Formula	Symmetry	Case	Theory	Remark	Result	measured
Zn4TeO3	P-43m	-	PBEsol	-	cell volume per atom 15.0 Å³ per atom	-
Y2Cu2Cd	P4/mbm	-	r2SCAN, from the optical spectrum	-	ω_p,intra 4.39 eV	-
Cr3RhN	Pm-3m	-	r2SCAN	-	maximum local magnetic moment 2.32 Bohr magnetons; μ_0M 0.00 T; absolute spin polarisation at the Fermi level 0.0 %; energy gain of the FM state over the most stable alternative spin configuration -325 meV per magnetic atom	-
CsAg2F6	I422	-	r2SCAN	-	D_calc 4.78 g/cm3; energy relative to competing phases 39 meV per atom; cohesive energy (E_coh) 2.99 eV per atom; N(E_F) 0.19 per eV per atom	-
W	-	(111) biaxial strain, ε = -1%	r2SCAN	-	phonon-limited basal-plane resistivity at room temperature 4.793 uOhm cm; c-axis resistivity due to electron-phonon scattering at room temperature 4.923 uOhm cm; EPC constant λ 0.255; electron mean free path at room temperature 19.84 nm	unstrained W (Im-3m): resistivity = 5.65 μΩ cm (bulk), electron–phonon coupling constant = 0.26 (femtosecond pump-probe reflectivity); unstrained W (body-centered cubic, Im-3m): resistivity = 5.5 μΩ cm
LiMnPdSn	F-43m	-	r2SCAN	-	D_calc 7.44 g/cm3; energy relative to competing phases -38 meV per atom; cohesive energy (E_coh) 3.53 eV per atom; N(E_F) 0.24 per eV per atom	-
LiZnP	P63mc	-	HSE06	-	computed E_gap 1.98 eV	LiZnP (half-Heusler, F-43m): band gap = 2.04 eV
TlEuI3	Cmcm	-	r2SCAN+rVV10	-	B_0 20 GPa	-
zinc-blende AlAs	F-43m	+3% uniaxial strain along [001]	PBEsol	without LO-TO splitting	ω_max(Γ) 352 cm⁻¹	unstrained AlAs (zinc blende, F-43m): highest zone-centre phonon = 363 cm⁻¹ (Raman)
V2MnB2	P4/mbm	-	r2SCAN	-	shear modulus 232 GPa; modulus of elasticity in tension 552 GPa	-
Tm2Zn17	R-3m	-	r2SCAN	-	D_calc 8.32 g/cm3; energy relative to competing phases -26 meV per atom; N(E_F) 0.21 per eV per atom	-
AgBiSCl2	Cmcm	-	r2SCAN+rVV10	-	cell volume per atom 23.7 Å³ per atom	volume = 24.02 Å³/atom (diffraction)